First-principles data

Within r²SCAN, KSb(PO4)2 (R-3) (at 300 K) is found to have a lattice thermal conductivity of 2.1 W/(m K), an isotopically pure lattice thermal conductivity of 2.1 W/(m K), a lattice thermal conductivity in 100 nm grains of 1.7 W/(m K), a lattice thermal diffusivity of 1.1 mm²/s, an isochoric heat capacity of 1.97 MJ/(m³ K) and a heat capacity weighted anharmonic linewidth percent of frequency of 4.1. Within rev-vdW-DF2, Hf4MoSe5Te5 (P3m1) is found to have a formation energy of -0.9 eV per atom. Within r²SCAN, Rb4ThMo4O16 (C2/c) is found to have an energy above hull of 0.0 meV/atom, a cohesive energy of 5.57 eV/atom, a density of 4.50 g/cm³ and a formation energy with spin-orbit coupling of -2.491 eV/atom. As measured, Rb4ThMo4O16 (triclinic) has a density of 4.53 g/cm³ (single crystal). Within r2SCAN+rVV10 with HSE06 band edges, Ag on Mg's site in AgMg2InSe4 (Cm) (site 2a at 0.23 0 0.58, in the growth that favours it most) (remark: further charges may be stable) is found to have a formation energy with Fermi level in mid gap of 0.34 eV. Within r²SCAN, MgIn2 (Cmcm) is found to have a permittivity at 633 nm (ε1) of -41 and a permittivity at 633 nm (ε2) of 14. Within r2SCAN+rVV10, Tl2Zn2CrSe4 (C2/m) is found to have an electron mass (at 22° from the normal to the ab plane) of 0.36 m_e, an electron mass (along b) of 0.41 m_e and an electron mass (along [10−1]) of 1.3 m_e. Within r2SCAN with HSE06's shift, a-Si28Se72 (at.%) (remark: a learned potential made the glass; this method failed a lab check: Tauc gap, between like materials) is found to have a calculated Tauc gap of 2.284 eV. Within r²SCAN, ScAu3 (Pmmn) is found to have a resistivity at 300 K of 14 μΩ cm. LaRhGe2 (Immm) was studied in r²SCAN, where its resistivity times mean free path along worst axis equals 76.8 ×10⁻¹⁶ Ω m². Within r2SCAN+U+rVV10, NiMn2O8 (P-3) is found to have an exfoliation energy of 18.6 meV/Å², an exfoliation energy of 36 meV/atom, a layer ionisation energy of 8.53 eV and a layer electron affinity of 7.02 eV. Within r2SCAN+rVV10, La4Br5Cl (C2/m) is found to have a mean Bader basin volume (La) of 25.4 Å³, a mean Bader basin volume (Br) of 36.5 Å³ and a mean Bader basin volume (Cl) of 22.9 Å³. Within PET-MAD-S 1.6 (machine-learned potential), In3Al2SbAs4 (R3m) is found to have a bulk modulus of 58 GPa. Within r²SCAN, a neutral iridium-site vacancy in Ir3Si (I4/mcm) (site 4a at 0 0 0.25, Ir-rich) is found to have a formation energy of 1.4 eV. an orthorhombic GeSe(001)/monoclinic SrNb2O6(010) junction was studied in r2SCAN+rVV10 with HSE06 band edges, where its valence offset (film less substrate) equals 3.25 eV and its conduction offset (film less substrate) equals 0.0685 eV. Within r²SCAN, Cs3LaU2O9 (P-3m1) is found to have an energy above hull of 60 meV/atom, a cohesive energy of 5.86 eV/atom, a density of 7.23 g/cm³ and a formation energy with spin-orbit coupling of -3.061 eV/atom. Within GGA-PBEsol, Ti2Co2In (P4/mbm) is found to have a volume of 14 Å³ per atom. La2RhIrP2O2 (P-4m2) was studied in r²SCAN (remark: metallic, and in good metals electrons carry most of the heat), where its bulk over shear modulus equals 2.20, its longitudinal sound speed equals 4.66 km/s, its transverse sound speed equals 2.48 km/s, its mean sound speed equals 2.77 km/s, its Debye temperature equals 318 K and its minimum lattice thermal conductivity equals 0.80 W/(m K). Au(111) on ZnO(11−20) (wurtzite structure) was studied in r2SCAN+rVV10 with HSE06 band edges, where its electron barrier equals 0.788 eV. In experiments on Au on ZnO, the Schottky barrier for electrons is 0.66 eV (film, (0001) face, N-doped, Zn-polar, grown at 300 C, ideality factor 1.8, I-V). Within r²SCAN, Pd6CuAl2 (P42/mnm) is found to have a mean Bader charge (Pd) of -0.65 e, a mean Bader charge (Cu) of 0.22 e and a mean Bader charge (Al) of 1.85 e. BaLaCo4As4 (P4/mmm) was studied in r²SCAN, where its mean Bader basin volume (Ba) equals 26.1 Å³, its mean Bader basin volume (La) equals 21.2 Å³, its mean Bader basin volume (Co) equals 13.0 Å³ and its mean Bader basin volume (As) equals 21.7 Å³. Within HSE, GaAl2N3 (Cmc21) is found to have a calculated band gap of 4.8 eV. Experiment gives GaAl2N3 (alloy, P63mc) a band gap of 4.87 eV (film, optical transmittance and reflectance). Within DD-r2SCANH with spin-orbit coupling, Rb2TlInO4 (I-4) is found to have a calculated band gap of 3.3 eV. The (001) surface of ErZrSb (I4/mmm) (ending in Er over Sb) was studied in r²SCAN, where its outer atoms move out from slab middle (Er) equals -0.22 Å. TbMn2Si2 (I4/mmm) was studied in r²SCAN, where its thermal pressure at 300 K (a) equals 3.1 MPa/K, its thermal pressure at 300 K (b) equals 3.1 MPa/K and its thermal pressure at 300 K (c) equals 2.8 MPa/K.